- La₃PtGa₅O₁₄ (P321, trigonal), CB electrons: HSE06 + spin-orbit coupling (remark: The electrons are so heavy that they may hop rather than move in bands, which the calculation assumes) maximum power factor per unit relaxation time (PF/τ) at 300 K 7.0 ×10¹⁰ W/(m K² s), maximum power factor per unit relaxation time (PF/τ) at 600 K 12 ×10¹⁰ W/(m K² s), maximum power factor per unit relaxation time (PF/τ) at 900 K 13 ×10¹⁰ W/(m K² s)
- FeCo2 (P4/mmm): r²SCAN+DMFT at 600 K with a fixed double counting DMFT luminous transmittance of a 10 nm thick metallic film 20 %, paramagnetic gap from the DMFT optics calculation 0.0 eV, ratio of DMFT to DFT optical spectral weight up to 0.5 eV 60 %, DMFT absorption coefficient at 5000 nm 39.1 per μm, R(5000 nm) from DMFT 88 %, α_sol (flat surface, DMFT) 28.1 %
- ICl₃ (P-1, triclinic), under 6 GPa: TASK calculated lowest direct band-gap energy E_dir 2.104 eV
- cubic Zn₂Ti₃O₈, holes in the valence band: HSE06 + spin-orbit coupling maximum power factor per unit relaxation time (PF/τ) at 300 K 13 ×10¹⁰ W/(m K² s)
- Zr₂VAl₃ (R-3m, rhombohedral): PET-OMat-S (machine-learned potential) cell volume per atom 17.8 Å³/atom
- LaCuOSe (P4/nmm): MS0 cell volume per atom 17.9 Å³/atom [experiment: volume 18.19 Å³/atom (diffraction)]
- Sr₁₃Al₆Si₈O (C2/m, monoclinic): r2SCAN B_0 44 GPa
- BaCdBiF (P4/nmm), (100) surface, 6.9 Å film: HISS+SOC (remark: doubtful: it includes the strain energy of another functional's geometry) surface formation energy 0.48 J m⁻²
- VP2O7 (P21), neutral O vacancy, site 2a at 0.28 0.86 0.01, O-rich: r²SCAN+U ΔM_net 2 μ_B
- CaNi₂GeSi (P4/nmm, tetragonal): PBEsol lowest zone-centre optic mode frequency (negative when imaginary) 90.74 cm^-1
- B_Si at the C49-TiSi₂(021)/Si(110) interface, 1.19×10¹⁴ cm⁻²: HSE06 (remark: an idealized interface; the same calculation in r2SCAN failed its lab check) electron Schottky barrier height shift, doped minus undoped 0.35 eV
- LiBaGaN₂ (P2₁/c, monoclinic): r²SCAN+U, at the ground state's structure estimated depth of the Ce³⁺ 5d level below the conduction band edge 0.54 eV
- La₆C₂NSe₃ (C2/m, monoclinic): r2SCAN ε_2^inter(0.5 eV) 0.63, ε_2^inter(0.75 eV) 0.15, ε_2^inter(1 eV) 0.92, ε_2^inter(1.25 eV) 3.3, ε_2^inter(1.5 eV) 5.2, ε_2^inter(2 eV) 4.2
- MnF₃ (Pbam, orthorhombic): r²SCAN+U shifted to the HSE06 gap refractive index n (λ → ∞) 1.72, electronic part of the relative permittivity (ε_el) 2.96, refractive index n (λ = 589 nm) 1.83, double refraction at long wavelengths 0.093, Δn at 589 nm 0.124, photon energy hν at the 1 per micron onset of direct absorption 3.32 eV
- Sc₃Ag₂In (P4/mmm, tetragonal): r2SCAN spectral width of the indefinite-permittivity range 0.00 eV, mean imaginary part of the interband dielectric function from 800 to 2500 nm 21
- C₁₇H₁₃ClO₂ (P2₁, monoclinic): r²SCAN+rVV10 electron effective mass along a 1.6 m_e, conduction-band effective mass along b 5.5 m_e
- Mg₃Pd (Cmcm, orthorhombic): r2SCAN nearest-neighbour Mg–Pd distance 2.69 Å
- RhP₃O₉ (Cc, monoclinic): r2SCAN occupation n_4d per Rh atom 7.2, centroid of the occupied Rh 4d PDOS (E_VBM = 0) -2.02 eV, occupation n_3p per P atom 1.0, centroid of the occupied P 3p PDOS (E_VBM = 0) -7.06 eV, occupation n_2p per O atom 4.8, centroid of the occupied O 2p PDOS (E_VBM = 0) -4.63 eV
- LiNdP₄N₈ (Pnma, orthorhombic), calculated at 600 K: r2SCAN frequency ω at which the normalized cumulative κ_L of 100 nm grains reaches 50% 86 cm^-1, frequency ω at which the normalized cumulative κ_L of 100 nm grains reaches 90% 478 cm^-1
- monoclinic WO₃ (P2₁/c, monoclinic), interstitial Cu (Cuᵢ): r²SCAN with HSE06 band edges (remark: further charges may be stable) ε(2+/3+) − E_v 0.82 eV, E_c − ε(2+/3+) 2.08 eV, ε(1+/2+) − E_v 2.37 eV, ε(0/1+) − E_v 2.90 eV, E_c − ε(0/1+) 0.00 eV
- Fr5Pt3N3 (P-62m): r²SCAN+rVV10 reflectance at 450 nm 33 %, reflectance at 550 nm 35 %, reflectance at 633 nm 35 %, reflectance at 650 nm 35 %
- Ba₆RhO (P-31m, trigonal): r²SCAN+rVV10 B_0 12 GPa
- MoV2S6 (R-3): rVV10 enthalpy of formation -0.89 eV/atom
- NbWMo₂B₄ (Amm2, orthorhombic), (102) facet, Nb termination above 2 B: r2SCAN work function φ 4.22 eV
- Sc₃BS₆ (Cmc2₁, orthorhombic): r2SCAN cell volume per atom 18.6 Å³/atom
- CuIrAl₁₀ (Pmmm, orthorhombic): LDA calculated electronic band gap 0.00 eV
- Li(NH₃)BH₄ (Pnma, orthorhombic), C-on-N substitution (CN): HSE06 ε(0/1+) − E_v 3.91 eV, E_c − ε(0/1+) 3.47 eV, ε(1-/0) − E_v 5.16 eV, E_c − ε(1-/0) 2.22 eV
- spinel Cu2GeO4 (I41/amd), at 300 K: r2SCAN frequency ω at which the normalized cumulative κ_L reaches 50% 80 cm^-1, frequency ω at which the normalized cumulative κ_L reaches 90% 189 cm^-1
- Na₅InO₄ (Pmmn, orthorhombic): r2SCAN enthalpy of formation -1.56 eV/atom
- PdAu₂Bi₆ (P2₁/c, monoclinic): r²SCAN+rVV10 nearest-neighbour Pd–Bi distance 2.79 Å, nearest-neighbour Au–Bi distance 2.88 Å
- NiRhNbO₆ (P4₂nm, tetragonal): r²SCAN+U and HSE06 (remark: signs depend on the cell's orientation) piezoelectric modulus e15 -0.22 C/m², piezoelectric modulus e31 1.78 C/m², piezoelectric modulus e33 -1.01 C/m²
- MoRhCu (Imm2, orthorhombic): r2SCAN ε_2^inter(3 eV) 28, ε_2^inter(5 eV) 9.4